Computed values

## CdS(0001)/Ho interface
r2SCAN with HSE06 band edges results
remark: this method failed a lab check: a barrier's change between two contacts on one III–V crystal; this method failed a lab check: a barrier's change between two nitrides or other such compounds on Si or Ge; 4f levels left out
electron barrier: -0.46 eV
hole barrier: 2.62 eV

## Y2NbRu2 [Immm]
r²SCAN results
resistivity times mean free path along worst axis: 22.6 ×10⁻¹⁶ Ω m²

## DyPdCuSi2 [I-4m2]
r²SCAN results
remark: 4f moments left out
net moment: 0.00 μB per atom

## VO[BO2(OH)2] [P-1]
r2SCAN+U+rVV10 results
net moment: 0.00 μB per atom

## Rb2PbSnBi2 [P3m1]
r2SCAN+rVV10 shifted to the HSE06 gap results
refractive index at 589 nm (across c): 4.21
refractive index at 589 nm (along c): 2.98

## PbGa2UI8 [P2/m]
r2SCAN+U results
calculated band gap: 0.68 eV

## Pb2ZrTiO6 [P4mm]
r²SCAN results
bulk over shear modulus: 2.28
longitudinal sound speed: 4.67 km/s
transverse sound speed: 2.46 km/s
mean sound speed: 2.75 km/s
Debye temperature: 341 K
minimum lattice thermal conductivity: 0.93 W/(m K)

## GaTe [R-3m], +0.75% uniaxial strain along [11-20]
rVV10 results
volume: 31.8 Å³ per atom
expt.: unstrained GaTe (C2/m): volume = 29.94 Å³/atom (diffraction)

## La2(SeO3)3 [Pnma]
r²SCAN results
mean on site force constant (La): 158 N/m
mean on site force constant (Se): 558 N/m
mean on site force constant (O): 216 N/m

## Ba2Pt2Al [R-3m]
r2SCAN+rVV10 results
layer thickness between outermost nuclei: 5.22 Å
layer strain when freed: 0.8 %
layer spacing in the crystal: 9.68 Å
shortest contact between layers: 4.31 Å

## ZrFeP [Pnma]
r2SCAN + spin-orbit coupling results
orbital moments (spins along b, Zr): -0.001 μB
orbital moments (spins along a, Fe): 0.054 μB

## RbZn3(CO3)4 [R32]
r²SCAN results
mean Bader charge (Rb): 0.88 e
mean Bader charge (Zn): 1.50 e
mean Bader charge (C): 2.39 e
mean Bader charge (O): -1.24 e

## 1T-PtS2 [P-3m1], at 300 K
r2SCAN+rVV10 results
lattice thermal conductivity within one 100 nm grain (a): 43 W/(m K)
lattice thermal conductivity within one 100 nm grain (b): 43 W/(m K)
lattice thermal conductivity within one 100 nm grain (c): 1.9 W/(m K)

## La6Ir3P [P21/m]
r²SCAN results
states at the Fermi level: 0.54 per eV per atom

## Ba2PaSb3 [C2/m]
HSE06 results
calculated band gap: 0.97 eV

## Fe2ZrI8 [C2/m]
r2SCAN+U+rVV10 shifted to the HSE06 gap results
calculated onset above band gap: 0.12 eV
onset of direct absorption at 10 per μm: 2.87 eV
direct absorption at 589 nm: 0.00 per μm
efficiency of an ideal solar cell 0.5 μm thick by direct absorption: 12.7 %

## Mn3Ni4Ga [I4/mmm]
r²SCAN results
shear modulus: 66.8 GPa
Young's modulus: 175 GPa
Poisson ratio: 0.31
density: 7.97 g/cm³
hydrostatic bulk modulus: 154 GPa
universal anisotropy index: 5.1

## Heusler Ru2MnGa [Fm-3m]
r²SCAN results
remark: not the ground state
density: 10.25 g/cm³
mean distance to the nearest neighbour: 2.581 Å
lattice constant a: 5.961 Å
mean distance from the Ru site to its 8 nearest neighbours: 2.581 Å
expt.: a = 5.992 Å (L21, 298 K)

## MnF3 [Pm-3m]
r2SCAN+U results
unscreened plasma energy of free electrons: 3.13 eV
lowest plasmon: 2.74 eV
width of clear window above plasmon: 3.77 eV
plasmonic quality −ε1/ε2 at 633 nm: 1.5
sunlight absorbed by an opaque piece: 43 %
daylight through a 10 nm film: 91 %

## ordered SnSe0.5S1.5 [Cm]
r2SCAN+rVV10 results
hole mass (along b): 0.29 m_e
hole mass (at 30° from [101]): 2.8 m_e
hole mass (at 13° from [10−1]): 12 m_e

## Nb4Al3 [P6/mmm]
r²SCAN results
energy of formation: -0.34 eV per atom

## KAcTe2 [R-3m]
r2SCAN+rVV10 results
bulk modulus: 27 GPa

## Mg2SiGeO6 [C2/m], 1 + 1 superlattice
MACE-MPA-0 (machine-learned potential) results
volume: 8.9 Å³ per atom

## La2NiPd [P21/m]
r²SCAN results
quadrupole coupling size (Pd): 99.3 MHz
highest NQR line (Pd): 27.0 MHz